Simulation summary

We ran r2SCAN meta-GGA on SrLaRu$_{2}$Si$_{2}$ (P4mm, No. 99) and found that its magnetic moment is 0.00 μB per atom.
When the (0001) surface of Pt2Te (P63/mmc) (17.4 Å film) is calculated with HSE06 hybrid DFT (remark: doubtful), the work function is 4.95 eV.
When the 121Sb Mössbauer resonance in Ba$_{4}$MgSbO$_{8}$ (Cmmm, No. 65) is calculated with r2SCAN meta-GGA, the isomer shift against InSb (Sb) is 7.99 mm/s.
When CaTiTeO6 (P-31c) is calculated with HSE06 hybrid DFT, the calculated least direct gap is 4.50 eV, the calculated band gap with spin-orbit coupling is 4.42 eV and the calculated least direct gap with spin-orbit coupling is 4.49 eV.
When CuAl$_{2}$S$_{4}$ (I$\bar{4}$2m, No. 121) is calculated with r2SCAN meta-GGA, the states at the Fermi level per eV per atom of its element (Cu 3d) is 1.01, the states at the Fermi level per eV per atom of its element (Al 3p) is 0.030 and the states at the Fermi level per eV per atom of its element (S 3p) is 0.46.
When a substitutionally disordered alloy of LuV$_{0.75}$P$_{0.25}$O$_{4}$ (I4$_{1}$/amd, No. 141) is calculated with HSE06 hybrid DFT, the calculated band gap is 4.61 eV.
We ran r2SCAN meta-GGA on Au$_{7}$ZnAl$_{2}$ (I4/mmm, No. 139) and found that its quadrupole coupling size (Al) is 2.20 MHz and its highest NQR line (Al) is 0.661 MHz.
We ran r2SCAN meta-GGA on K$_{2}$NpIr$_{3}$O$_{12}$ (R$\bar{3}$m, No. 166) and found that its magnetic moment is 0.03 μB per atom.
We ran r2SCAN meta-GGA on Nb$_{6}$MnSn (Pm$\bar{3}$, No. 200) and found that its magnetisation is 0.089 T and its spin polarisation at Fermi level is 56 %.
When the silicon-hydrogen pair ($\mathrm{Si_{Zn}}$–$\mathrm{H_{i}}$) in wurtzite ZnO (P6$_{3}$mc, No. 186) is calculated with HSE06 hybrid DFT, the net spin moment (charge +3) is 0 μB and the net spin moment (charge +1) is 0 μB.
When BeTaBO$_{5}$ (P2$_{1}$/c, No. 14) is calculated with HSE06 hybrid DFT, the formation energy is -2.63 eV per atom.
We ran r2SCAN+rVV10 shifted to the HSE06 gap on Ba$_{6}$N$_{2}$Te$_{3}$ (R$\bar{3}$c, No. 167) and found that its calculated onset above band gap is 0.18 eV, its onset of direct absorption at 10 per μm is 2.86 eV, its direct absorption at 589 nm is 0.00 per μm and its efficiency of an ideal solar cell 0.5 μm thick by direct absorption is 10.3 %.
We ran r2SCAN meta-GGA on MgPdPtIn (F$\bar{4}$3m, No. 216) and found that its reflectance (450 nm) is 34 %, its reflectance (550 nm) is 56 %, its reflectance (633 nm) is 72 % and its reflectance (650 nm) is 74 %.
When Zn4Cu (I4/mmm) (on the lattice of Pt4Cu) is calculated with MACE-MPA-0 (machine-learned potential), the lowest optical phonon at the zone centre (negative if imaginary) is 43.94 cm⁻¹.
When hole transport in monoclinic potassium tetrachloroaurate(III) (P2$_{1}$/c) is calculated with HSE06+SOC, the Seebeck coefficient at 600 K (doping 1e+18 per cm³) is 728 μV/K, the Seebeck coefficient at 600 K (doping 1e+19 per cm³) is 530 μV/K, the Seebeck coefficient at 600 K (doping 1e+20 per cm³) is 332 μV/K and the Seebeck coefficient at 600 K (doping 1e+21 per cm³) is 136 μV/K.
When CuSiON (Cmce, No. 64) is calculated with HSE06 hybrid DFT, the magnetic moment is 0.00 μB per atom.
We ran r2SCAN meta-GGA on AuCu$_{2}$InSn$_{4}$ (P$\bar{3}$m1, No. 164) and found that its volume is 22.0 Å³ per atom.
When $\mathrm{Ge_{i}}$ diffusion in ZrSiO$_{4}$ (I4$_{1}$/amd, No. 141) (zircon-type, neutral charge state) is calculated with HSE06 hybrid DFT, the migration barrier (along [0 0 1]) is 0.29 eV.
When Ba$_{6}$CuN$_{2}$ (C2/m, No. 12) is calculated with r2SCAN+rVV10, the quadrupole coupling size (N) is 0.548 MHz and the highest NQR line (N) is 0.506 MHz.
When CaYAgSn (F-43m) is calculated with r2SCAN meta-GGA, the states at Fermi level with spin-orbit coupling is 0.38 per eV per atom.
We ran r2SCAN meta-GGA on Sc$_{3}$AuSi$_{3}$ (C2/m, No. 12) and found that its permittivity at 633 nm (ε1) is 7.2 and its permittivity at 633 nm (ε2) is 17.
We ran r2SCAN meta-GGA on V$_{5}$CrFe$_{2}$ (I4/mmm, No. 139) and found that its wavelength (dip in reflectance) is 650 nm and its reflectance (dip in reflectance) is 55 %.
When Cd$_{4}$SSe$_{3}$ (P$\bar{4}$m2, No. 115) is calculated with r2SCAN meta-GGA, the lowest optical phonon at the zone centre (negative if imaginary) is 38.55 cm⁻¹, the mean lattice thermal conductivity at 300 K is 7.792 W/(m K), the lattice thermal conductivity across the c axis at 300 K is 7.935 W/(m K), the lattice thermal conductivity along the c axis at 300 K is 7.507 W/(m K) and the mean lattice thermal conductivity at 300 K with a single isotope of each element is 8.001 W/(m K).
We ran r2SCAN+rVV10 with HSE06 band edges on copper-site magnesium (MgCu) in Cu$_{2}$CdSiTe$_{2}$Se$_{2}$ (Fmm2, No. 42) (at the chemical potential limit most favorable to the defect) and found that its formation energy with Fermi level at valence band top (charge +1) is 0.46 eV and its formation energy with Fermi level at valence band top (charge 0) is 1.63 eV.
When ZnGeAsP (I2$_{1}$2$_{1}$2$_{1}$, No. 24) is calculated with AFQMC on cohesion (against r2SCAN), the correction by AFQMC to the cohesive energy is 0.04 eV per atom.
When a lithium interstitial ($\mathrm{Li_{i}}$) in β-TeO$_{3}$ (at the chemical potentials of the host's decomposition phases) is calculated with r2SCAN with HSE06 band edges, the formation energy with Fermi level in mid gap is -0.89 eV.
We ran r2SCAN meta-GGA on hexagonal NiS and found that its quadrupole coupling size (S) is 5.05 MHz and its highest NQR line (S) is 2.52 MHz.
When YScNi$_{4}$ (F$\bar{4}$3m, No. 216) is calculated with r2SCAN meta-GGA, the nearest neighbours (Ni–Ni) is 2.46 Å, the nearest neighbours (Sc–Ni) is 2.90 Å and the nearest neighbours (Y–Ni) is 2.90 Å.
We ran HSE06 hybrid DFT on MgTa$_{2}$O$_{6}$ (P$\bar{3}$1m, No. 162) and found that its calculated least direct gap is 5.44 eV and its calculated band gap with spin-orbit coupling is 5.18 eV. As measured, MgTa2O6 (P42/mnm) has a band gap of 4.28 eV (absorption edge in optical transmission).
When corundum-type V$_{2}$O$_{3}$ (R$\bar{3}$c, No. 167) ((10$\bar{1}$0) biaxial strain, ε = -1.2%) is calculated with HSEsol, the largest spin moment on one atom is 1.642 μB, the energy relative to the unstrained cell is 3.107 meV/atom and the mean in-plane stress, positive in tension is -4.154 GPa. When unstrained V2O3 (R-3c) is measured, the ordered moment is 1.2 μB (for V).
When Zr$_{4}$Rh$_{7}$Si$_{6}$ (Im$\bar{3}$m, No. 229) is calculated with r2SCAN meta-GGA, the elastic constant (C11) is 306 GPa, the elastic constant (C12) is 144 GPa and the elastic constant (C44) is 124 GPa.
When Zn$_{2}$NiO$_{4}$ (Imma, No. 74) is calculated with r2SCAN+U, the spin polarisation at Fermi level is 88 %.